DFT results

| compound | symmetry | system | theory | remark | result |
|---|---|---|---|---|---|
| K2N2F | C2/m | - | optPBE-vdW | - | volume 19.0 A^3/atom |
| ordered Ba0.5Ca0.5Mg2Sb2 | Cmmm, No. 65 | SL with (m, n) = (1, 1) | DFT-r2SCAN | - | ρ_calc 4.268 g/cm^3; mean nearest-neighbour (NN) spacing 3.033 Å; cell length a 6.364 Å; unit-cell edge length b 14.67 Å; lattice parameter c 6.348 Å; average nearest-neighbor distance around Ba (CN = 8) 3.695 Å |
| Ni6TiGe | Fm-3m, No. 225 | - | DFT-r2SCAN | - | volume 11.2 A^3/atom |
| MgSr2H6 | P-3m1, No. 164 | - | DFT-HSE06 | - | calculated Eg^dir 4.160 eV |
| Al4Cu3PtLa2 | P-4m2, No. 115 | - | DFT-r2SCAN | - | Vzz(La) 3.82 ×10²¹ V/m²; La quadrupolar asymmetry parameter ηQ 0.47; size of the La NMR quadrupolar coupling CQ 19.0 MHz; highest La NQR frequency 3.98 MHz |
| Li2CaCu2As2 | R-3m | - | DFT-r2SCAN | - | formation energy -0.75 eV/atom |
| Ni4Ir | I4/m | - | DFT-r2SCAN | - | Ni-projected spin moment magnitude from a calculation with spin-orbit coupling 0.78 Bohr magnetons; Ir-projected spin moment magnitude from a calculation with spin-orbit coupling 0.71 Bohr magnetons; total spin magnetic moment with spin-orbit coupling 3.57 μB per formula unit |
| TaRu2Pd | P4/mmm | - | DFT-r2SCAN | - | calculated bandgap energy 0.00 eV |
| IrSrBN | P4/nmm, No. 129 | - | DFT-r2SCAN | - | partial DOS of Sr 4d states at EF per eV and Sr atom 0.047; partial DOS of Ir 5d states at EF per eV and Ir atom 1.17; partial DOS of B 2p states at EF per eV and B atom 0.062; partial DOS of N 2p states at EF per eV and N atom 0.15 |
| zinc molybdenum oxide | C2/m, No. 12 | - | DFT-r2SCAN | - | inverse volume compressibility 104 GPa |
| In6CaTe10 | C2, No. 5 | - | r2SCAN+rVV10 | - | formation energy -0.59 eV/atom |
| GaSi3C3N | Pm | - | DFT-HSE06 | - | calculated minimum direct band gap 4.22 eV |
| AuCoZr4 | P4/mmm, No. 123 | - | DFT-r2SCAN | - | Drude plasma frequency 3.27 eV; rms electron group velocity at EF 4.12 ×10⁵ m/s; ρ0 × λ 20.9 ×10⁻¹⁶ Ω m²; minimum plasma energy ħω_p 1.85 eV; Drude plasma energy (maximum over directions) 3.79 eV; ρλ product along the best axis 15.3 ×10⁻¹⁶ Ω m² |
| Ga4PdIr3Ca2 | P-4m2, No. 115 | - | DFT-r2SCAN | - | size of the Pd NMR quadrupolar coupling CQ 169 MHz; highest Pd NQR frequency 50.8 MHz |
| AgCm3SnS7 | P63, No. 173 | - | DFT-r2SCAN | - | Sn–S nearest-neighbor distance 2.38 Å; Ag–S nearest-neighbor distance 2.47 Å; Cm–S nearest-neighbor distance 2.79 Å |
| V5KS8 | Cm, No. 8 | 600 K | DFT-r2SCAN | - | lattice thermal conductivity along the a axis 1.3 W/mK; b-axis lattice thermal conductivity 3.1 W/mK; κ_lat (c axis) 1.2 W/mK |
| ordered SnS0.2Se0.6Te0.2 | I4mm, No. 107 | - | DFT-HSE06 | doubtful: the gap is so narrow that the bands may be inverted | me* 0.17 m_e |
| BiCu4SrP2 | P4/mmm, No. 123 | - | DFT-r2SCAN | - | Drude plasma frequency 4.46 eV; rms electron group velocity at EF 6.92 ×10⁵ m/s; ρ0 × λ 17.7 ×10⁻¹⁶ Ω m²; minimum plasma energy ħω_p 3.87 eV; Drude plasma energy (maximum over directions) 4.73 eV; ρλ product along the best axis 15.3 ×10⁻¹⁶ Ω m² |
| eta-Ta2N3 | Pnma | - | DFT-r2SCAN | - | transport spin polarisation Pt (negative for minority spin) 0.00 %; lowest Drude plasma frequency in any crystal direction 1.78 eV; ħω_p (largest principal component) 3.37 eV; bulk resistivity times mean free path, ρ0λ 24.0 10⁻¹⁶ Ω m²; ρ × λ (best axis) 14.2 10⁻¹⁶ Ω m²; ρ0λ along the worst transport axis 52.3 10⁻¹⁶ Ω m² |
| AuBS2 | C2/c | - | r2SCAN+rVV10 | without LO-TO splitting | ω_max(Γ) 809 cm⁻¹ |
| Rh5PdTe8 | F-43m, No. 216 | - | DFT-r2SCAN | - | reflectivity (450 nm) 47 %; reflectivity (550 nm) 50 %; reflectivity (633 nm) 47 %; reflectivity (650 nm) 47 % |
| ScGdRb2O4 | P-31m, No. 162 | site: Gd1 | an estimate of Ce³⁺'s light (PBEsol ΔSCF and a learned potential's force constants) | - | estimated Stokes shift of the Ce³⁺ emission 0.22 eV; estimated spectral width of each of the two luminescence bands of trivalent cerium at 300 K 205 meV |
| AlZnTi | P63/mmc, No. 194 | uniaxially strained by -1% along [1-100] | MS1 | doubtful | density of states N(E) averaged over approximately EF ± 0.2 eV 0.483 states/eV per atom |
| Ga3AuLa2 | Pmm2, No. 25 | - | DFT-r2SCAN | - | formation energy -0.81 eV/atom |